triclinic Cs<sub>3</sub>LiTi<sub>7</sub>O<sub>16</sub> [No. 1]
functional: r2SCAN
energy above hull: 0.0 meV/atom
cohesive energy: 6.13 eV/atom
density: 4.28 g/cm³

rhombohedral Ag<sub>6</sub>MgF<sub>8</sub> [No. 148]
functional: r2SCAN
energy above hull: 24 meV/atom
cohesive energy: 3.40 eV/atom
density: 6.73 g/cm³

RuPb2Cl8 [C2/m]
functional: r2SCAN+rVV10
energy above hull: 43 meV/atom
cohesive energy: 3.24 eV/atom
density: 4.44 g/cm³
formation energy with spin-orbit coupling: -1.058 eV/atom

rhombohedral LiTlSn<sub>2</sub>Br<sub>6</sub> [No. 146]
functional: r2SCAN+rVV10
energy above hull: 72 meV/atom
cohesive energy: 2.96 eV/atom
density: 4.72 g/cm³
formation energy with spin-orbit coupling: -0.958 eV/atom

alpha-tin monoselenide
functional: r2SCAN+rVV10
energy above hull: 0.0 meV/atom
cohesive energy: 3.56 eV/atom
density: 6.04 g/cm³
formation energy with spin-orbit coupling: -0.469 eV/atom
observed: cohesive energy 619 kJ/mol (heats of formation), density 6.18 g/cm³ (theoretical (fully dense) density), formation enthalpy -91 kJ/mol

monoclinic Rb<sub>2</sub>NaCeBr<sub>6</sub> [No. 14]
functional: r2SCAN+U
energy above hull: 15 meV/atom
density: 3.71 g/cm³

C16H13ClO3 [P-1]
functional: r2SCAN+rVV10
energy above hull: 232 meV/atom
cohesive energy: 5.13 eV/atom
density: 1.50 g/cm³

trigonal TlAgZnF<sub>6</sub> [No. 163]
functional: r2SCAN
energy above hull: 44 meV/atom
cohesive energy: 3.28 eV/atom
density: 6.08 g/cm³
formation energy with spin-orbit coupling: -1.968 eV/atom

hexagonal Ba<sub>2</sub>Mn<sub>2</sub>Bi<sub>2</sub>O [No. 194]
functional: r2SCAN+rVV10
energy above hull: 0.0 meV/atom
cohesive energy: 4.03 eV/atom
density: 6.85 g/cm³
formation energy with spin-orbit coupling: -1.251 eV/atom

NaZnVF6 [P-31c]
functional: r2SCAN+U
energy above hull: 20 meV/atom
density: 3.67 g/cm³

monoclinic ordered SnSe<sub>0.25</sub>S<sub>0.75</sub> [No. 6]
functional: r2SCAN+rVV10
energy above hull: 4 meV/atom
cohesive energy: 3.73 eV/atom
density: 5.34 g/cm³
formation energy with spin-orbit coupling: -0.497 eV/atom

triclinic C<sub>18</sub>H<sub>14</sub>Cl<sub>2</sub>PdSe<sub>2</sub> [No. 2]
functional: r2SCAN+rVV10
energy above hull: 177 meV/atom
cohesive energy: 4.99 eV/atom
density: 2.24 g/cm³

monoclinic KAg<sub>4</sub>F<sub>7</sub> [No. 8]
functional: r2SCAN
energy above hull: 6 meV/atom
cohesive energy: 3.11 eV/atom
density: 5.64 g/cm³

HgCrCl2 [C2/m]
functional: r2SCAN+U+rVV10
energy above hull: 58 meV/atom
density: 5.32 g/cm³
formation energy with spin-orbit coupling: -0.938 eV/atom

tetragonal RbNaTl<sub>2</sub>Br<sub>8</sub> [No. 82]
functional: r2SCAN+rVV10
energy above hull: 23 meV/atom
cohesive energy: 2.56 eV/atom
density: 4.70 g/cm³
formation energy with spin-orbit coupling: -1.003 eV/atom

hexagonal CePdAl [No. 189]
functional: r2SCAN
remark: One structure of this formula that might lie lower, CePdAl (from the Materials Project, space group Pmmn, with 42 atoms in its primitive cell), went uncalculated, so the energy above the hull may be too low
energy above hull: 0.0 meV/atom

orthorhombic Na<sub>2</sub>Cd(PO<sub>4</sub>)F [No. 62]
functional: r2SCAN
energy above hull: 0.0 meV/atom
cohesive energy: 4.48 eV/atom
density: 4.02 g/cm³

monoclinic Ba<sub>2</sub>Sn(OH)<sub>8</sub> [No. 14]
functional: r2SCAN
energy above hull: 0.0 meV/atom
cohesive energy: 4.25 eV/atom
density: 4.20 g/cm³
formation energy with spin-orbit coupling: -1.684 eV/atom

rhombohedral Cs<sub>2</sub>LiHg<sub>3</sub>F<sub>12</sub> [No. 148]
functional: r2SCAN
energy above hull: 0.0 meV/atom
cohesive energy: 2.76 eV/atom
density: 5.91 g/cm³
formation energy with spin-orbit coupling: -1.943 eV/atom

orthorhombic Cs<sub>2</sub>TlBaBr<sub>5</sub> [No. 36]
functional: r2SCAN+rVV10
energy above hull: 77 meV/atom
cohesive energy: 3.41 eV/atom
density: 4.47 g/cm³
formation energy with spin-orbit coupling: -1.886 eV/atom

monoclinic Rb<sub>2</sub>GaPu<sub>3</sub>O<sub>12</sub> [No. 12]
functional: r2SCAN
energy above hull: 91 meV/atom
cohesive energy: 5.08 eV/atom
density: 6.35 g/cm³
formation energy with spin-orbit coupling: -2.493 eV/atom

C2H4Li2N2O6S [P21/c]
functional: r2SCAN+rVV10
energy above hull: 139 meV/atom
cohesive energy: 4.52 eV/atom
density: 2.07 g/cm³

monoclinic Li<sub>4</sub>ZnTeO<sub>6</sub> [No. 5]
functional: r2SCAN
energy above hull: 0.0 meV/atom
cohesive energy: 4.13 eV/atom
density: 4.72 g/cm³
formation energy with spin-orbit coupling: -1.865 eV/atom

monoclinic Ba<sub>2</sub>CaB<sub>2</sub>S<sub>6</sub> [No. 12]
functional: r2SCAN
energy above hull: 31 meV/atom
cohesive energy: 4.92 eV/atom
density: 3.30 g/cm³

Ba2MnNbO6 [I4/mmm]
functional: r2SCAN+U
energy above hull: 1 meV/atom
density: 6.39 g/cm³

Ba2PrOsO6 [Fm-3m]
functional: r2SCAN
remark: 4f levels left out
energy above hull: 0.0 meV/atom
density: 7.39 g/cm³
net moment without 4f moments: 0.00 μB per formula unit
formation energy with spin-orbit coupling: -2.633 eV/atom

monoclinic C<sub>10</sub>H<sub>10</sub>ClNO<sub>4</sub> [No. 11]
functional: r2SCAN+rVV10
energy above hull: 229 meV/atom
cohesive energy: 4.92 eV/atom
density: 1.63 g/cm³

tetragonal AgReO<sub>2</sub>F<sub>4</sub> [No. 113]
functional: r2SCAN+rVV10
energy above hull: 0.0 meV/atom
cohesive energy: 4.48 eV/atom
density: 5.73 g/cm³
formation energy with spin-orbit coupling: -1.912 eV/atom

monoclinic C<sub>2</sub>H<sub>5</sub>N<sub>4</sub>O<sub>3</sub>PZn [No. 14]
functional: r2SCAN+rVV10
energy above hull: 119 meV/atom
cohesive energy: 4.51 eV/atom
density: 2.21 g/cm³

monoclinic VS<sub>2</sub>Br<sub>2</sub> [No. 12]
functional: r2SCAN+rVV10
energy above hull: 27 meV/atom
cohesive energy: 3.63 eV/atom
density: 3.93 g/cm³

monoclinic Ba<sub>5</sub>(AsO<sub>4</sub>)<sub>2</sub>(SO<sub>4</sub>)S [No. 6]
functional: r2SCAN
energy above hull: 16 meV/atom
cohesive energy: 5.14 eV/atom
density: 4.85 g/cm³

cubic Ag<sub>2</sub>CrO<sub>4</sub> (silver chromate) [No. 227]
functional: r2SCAN
energy above hull: 0.0 meV/atom
cohesive energy: 4.11 eV/atom
density: 6.06 g/cm³
observed: Ag2CrO4 (Pnma): density 5.625 g/cm³ (298 K)